| compound | cell volume [Å³], experimental |
|---|---|
| KAl2Br7 (P21/c, 40 atoms per cell, diffraction) | 1394 |
| Gd4Mo4O11 (Pbam, 76 atoms per cell, 293 K, diffraction) | 982.6 |
| RbSb2F7 (P21/c, 40 atoms per cell, diffraction) | 719.9 |
| AlNi3 (AuCu3 I type (L1_2), Pm-3m, Z = 1) | 45.58 |